Crystal, Space group, Case, experiment, Theory, Remark, Result
ZnIr₂Zr, #123, -, -, PBEsol, -, lowest zone-centre optic mode frequency (negative when imaginary) 122.1 cm-1; ab-plane electron-phonon resistivity at room temperature 10.43 μΩ-cm; phonon contribution to the c-axis resistivity at room temperature 6.966 μΩ-cm; EPC constant λ 0.125; electronic mean free path at room temperature 26.01 nm
Rh₈Cr, -, "thin (100)-oriented layer, slab thickness ca. 8 Å, Miller indices {110} in the underlying cubic lattice, Ir substitution at the outermost Rh positions", -, r2SCAN, -, average DOS within approximately ±0.2 eV of the Fermi level 1.189 states/eV per atom
BeMgS₂, #8, -, -, r2SCAN with spin–orbit coupling, -, energy separation of the spin-split valence bands 0.00 meV; valence-band spin-splitting coefficient α 0.08 eV Å; conduction-band spin splitting 0.00 meV
Al₃Ga₅Sr₂, #72, -, -, r2SCAN, -, Fermi-level DOS projected onto Sr 4d orbitals (per eV per Sr atom) 0.15; Fermi-level DOS projected onto Ga 4s orbitals (per eV per Ga atom) 0.052; Fermi-level DOS projected onto Ga 4p orbitals (per eV per Ga atom) 0.17; Fermi-level DOS projected onto Al 3p orbitals (per eV per Al atom) 0.17
Bi₂Li₅Rb, #156, -, -, PBEsol, -, enthalpy of formation -0.49 eV atom⁻¹
Ni3InSn2, P6/mmm, "+3% biaxial strain in the (0001) plane, other dimensions held", -, WC, -, average DOS within approximately ±0.2 eV of the Fermi level 0.395 states/eV per atom
Cd2Zn2SeTe3, R3m, -, -, HSE06, -, calculated electronic band gap 1.06 eV
PdNi₅, #59, -, -, r2SCAN, -, magnetic moment 0.70 μB per atom
ZnIrRhNb, #119, -, -, r2SCAN, -, imaginary part of the interband dielectric function at 3 eV 32; imaginary part of the interband dielectric function at 5 eV 11
Cr₂ScYO₈, #22, -, -, r2SCAN+U, -, atomic volume 12.4 Å^3/atom
La6Ge2RuS14, P3, -, -, r2SCAN, -, splitting of the top two valence bands 0.00 eV
Ir₂MgLa₂, #127, -, -, r2SCAN, -, magnitude of CQ(Mg) 8.75 MHz; highest NQR transition frequency for Mg 2.63 MHz
ScCuTlBr₆, #5, -, -, r2SCAN+rVV10, -, electron effective mass me* at 2° to [101] 9.7 m0; electron effective mass along b 10 m0; electron effective mass me* at 5° to [101̄] 20 m0
orthorhombic barium disilicide, -, "silver on the silicon site (site 2 of 3), 1 out of 16", undoped BaSi2 (Pnma): band gap = 1.24 eV (diffuse reflectance), vdW-DF-cx, "doubtful: the moment doesn't fit the electron count, so bands are partly filled on this k-mesh", calculated widest DOS gap near the Fermi level EF 0.232 eV; calculated E_LUMO − E_HOMO 0.000 eV
manganese uranate (MnUO₄), #74, -, -, r2SCAN+U, without LO-TO splitting, maximum zone-center phonon frequency (no LO-TO splitting) 704 cm-1
Rh₂SrP₄, #139, -, -, r2SCAN, -, reflectance (λ = 450 nm) 38 %; reflectance (λ = 550 nm) 43 %; reflectance (λ = 633 nm) 41 %; reflectance (λ = 650 nm) 40 %